hybrid DFT (HSE06) run on YB3O6 (yttrium metaborate) in Cc, without spin polarization finished: volume = 8 Å³ per atom
PET-OMat-S (machine-learned potential) run on CoHf2Ge2 in C2/m, at 15 gigapascals finished: volume = 15 Å³ per atom
DFT (r2SCAN) run on FeCa2Ge2 in C2/m finished: volume = 22 Å³ per atom
OFR2 run on InPd2Li in Fm-3m finished: volume = 15 Å³ per atom
DFT (PBEsol) run on CdK2Ge in Cmcm finished: volume = 33 Å³ per atom
MACE-MPA-0 (machine-learned potential) run on V3Mn5 in Cmmm finished: volume = 12 Å³ per atom
PET-OMat-S (machine-learned potential) run on ZnNi5 in Cmmm, +3% uniaxial strain along [100] finished: volume = 11 Å³ per atom
r2SCAN+rVV10 run on DyBi (dysprosium bismuthide) in Fm-3m finished: volume = 31 Å³ per atom
r2SCAN+D3(BJ) run on C4H3As3 in Pc finished: volume = 17 Å³ per atom
PBEsol+D3 run on LiNa3Cs2AsP in Pm finished: volume = 29 Å³ per atom
DFT (LDA) run on AlWTi2 in P4/mmm finished: volume = 15 Å³ per atom
DFT (PBEsol) run on ZrZnCu2Se4 in I-4 finished: volume = 22 Å³ per atom
DFT (r2SCAN) run on Na2SeO4 (sodium selenate) in Cmcm, ε_[010] = -0.75%, uniaxial finished: volume = 14 Å³ per atom [experimental value: unstrained Na2SeO4 (Fddd): volume 13.94 Å³/atom (diffraction)]
DFT (PBEsol) run on half-Heusler CoTiAs, at 8 gigapascals finished: volume = 14 Å³ per atom
DFT (r2SCAN) run on V6PtAu in Pm-3 finished: volume = 14 Å³ per atom
DFT (r2SCAN) run on AlZn2Ni in P2/m finished: volume = 13 Å³ per atom